Simulation summary

Ir-193 Moessbauer spectrometry of HfTiMnIr (#216) was studied in DFT (r2SCAN), where its iridium isomer shift referenced to metallic iridium equals 1.89 mm/s and its quadrupole splitting (QS) at the Ir site equals 0.00 mm/s.
ZnPbAs2 (#160) was studied in PET-OMat-S (machine-learned potential) (remark: metallic, and in good metals electrons carry most of the heat; the lattice part leaves out scattering by electrons, so may be too high), where its lowest optical phonon frequency at Γ (imaginary shown as negative) equals 33.05 1/cm, its average κL at 300 K equals 6.702 W/(m K), its κL perpendicular to c at 300 K equals 8.108 W/(m K), its c-axis phonon thermal conductivity κph at T = 300 K equals 3.889 W/(m K) and its average lattice thermal conductivity of the isotopically pure crystal at 300 K equals 6.772 W/(m K).
NbVW6 (#65) was studied in DFT (r2SCAN), where its volume per atom equals 16 Å^3/atom.
Within r2SCAN+rVV10 with HSE06 band edges, trigonal GeO2(10-10) on a cubic Si(110) substrate is found to have a valence band offset of GeO2 with respect to Si of -3.70 eV and a conduction band offset of GeO2 with respect to Si of 0.616 eV.
Sc3Hf (Imm2) was studied in DFT (r2SCAN), where its volume per atom equals 24 Å^3/atom.
Y3Zn4Ga4 (#71) was studied in DFT (r2SCAN), where its resistivity–mean free path product along the worst axis equals 37.2 ×10⁻¹⁶ Ω m².
Within hybrid DFT (HSE06), InAlF4 (#12) is found to have a computed minimum direct band gap of 2.82 eV and a computed band gap including spin-orbit coupling of 2.78 eV.
Within DFT (r2SCAN), Zr3AgZn2 (P4/mmm) is found to have a 4d-projected local density of states at the Fermi level per eV per zirconium atom of 0.84, a 4d-projected local density of states at the Fermi level per eV per silver atom of 0.083 and a 3d-projected local density of states at the Fermi level per eV per zinc atom of 0.008.
Within DFT (r2SCAN), KFeF6 (#166) is found to have a net spin moment of 0.4 μ_B/atom.
TiPt2Al (P4/mmm) (-2% biaxial strain in the (001) plane) was studied in hybrid DFT (HSE06), where its lowest optical phonon frequency at Γ (imaginary shown as negative) equals 79.88 1/cm.
Antisite Se on the Al sublattice (Se_Al) in MgAl2Se4 (#166) was studied in r2SCAN+rVV10 with HSE06 band edges (remark: further charges may be stable), where its (0/-) acceptor level above the valence band equals 0.75 eV, its (0/-) acceptor level below the conduction band equals 1.33 eV, its (-/3-) transition level above the valence band equals 1.72 eV and its (-/3-) transition level below the conduction band equals 0.36 eV.
The (010) face of SrCaZnSbAs (#36) (outermost layer Sr, subsurface As) was studied in r2SCAN+rVV10, where its energy of occupied surface states above the valence band maximum equals 0.11 eV, its surface LUMO depth below the bulk conduction band minimum equals 0.38 eV and its half the trace of the surface stress tensor (tensile positive) equals 0.2 N/m.
MoPd3 (#139) was studied in DFT (r2SCAN), where its bulk modulus K equals 231 GPa.
ScAsS2 (#1) was studied in MGGAC, where its orientationally averaged effective hole mass (harmonic average) equals 0.955 m_0.
A Pb-on-Cu substitution (Pb_Cu) in Cu2SnTe3 (#44) (1/10 substitution) was studied in DFT (r2SCAN), where its substitutional energy equals 0.7 eV.
YSc3Mg4 (P4/mmm) was studied in DFT (r2SCAN), where its 4d-projected local density of states at the Fermi level per eV per yttrium atom equals 1.28 and its 3d-projected local density of states at the Fermi level per eV per scandium atom equals 1.50.
LaNi2Al3 (P6/mmm) was studied in HSE12s, where its volume per atom equals 17 Å^3/atom. Measurements on LaNi2Al3 (Cmcm) find a volume of 17.06 Å³/atom (diffraction).
Within PBE0, Mg on Al's site next to a vacancy of N in wurtzite AlN (P63mc) is found to have a (2+/+) double donor level above the valence band of 1.58 eV, a (+/0) donor level above the valence band of 1.84 eV, a (0/-) acceptor level above the valence band of 5.23 eV and a (-/2-) double acceptor level above the valence band of 5.80 eV.
Within DFT (r2SCAN), a neutral V vacancy (site 2 of 3) in V3W3N4 (P4mm) (40-atom cell) is found to have a mean outward displacement of first-shell atoms from the defect site of 0.056 Å and a maximum atomic displacement in the host lattice of 0.105 Å.
Within r2SCAN+U, Mn3V2O8 (#64) is found to have a computed derivative of the smallest direct gap with respect to ln V of 4.43 eV, a d(log moment)/d(log volume) of 0.10 and a bulk modulus of 112 GPa. Measurements on it find a bulk modulus of 116 GPa (high-pressure XRD to 12 GPa).
CaZrPd2 (#123) was studied in DFT (r2SCAN), where its dNN(Zr–Pd) equals 2.81 Å and its dNN(Ca–Pd) equals 3.20 Å.
Within SevenNet-0+D3(BJ) (machine-learned potential), Sr2CAs2ClBr (Cm) (-1.5% uniaxial strain along [010], other dimensions held) (remark: doubtful: it relaxed to a cell whose proportions differ from the given one's by over 8%) is found to have an energy difference ΔE with respect to the unstrained lattice of 0.382 meV per atom and an applied uniaxial stress (σ > 0 for tension) of -0.304 GPa.
Tl2TiW3O12 (#166) was studied in DFT (r2SCAN), where its electron occupation of the 5d subshell per tungsten atom equals 3.0, its mean energy of the filled tungsten 5d states measured from the valence band edge equals -4.17 eV, its electron occupation of the 2p subshell per oxygen atom equals 4.8 and its mean energy of the filled oxygen 2p states measured from the valence band edge equals -2.29 eV.
Within DFT (r2SCAN), the (001) face of Mg5Pd6Sn (#10) (slab thickness = 6.6 Å) is found to have a mean NN distance of 2.686 Å, a slab thickness between the outermost nuclei of 4.701 Å and a shortest nearest-neighbor distance of 2.607 Å.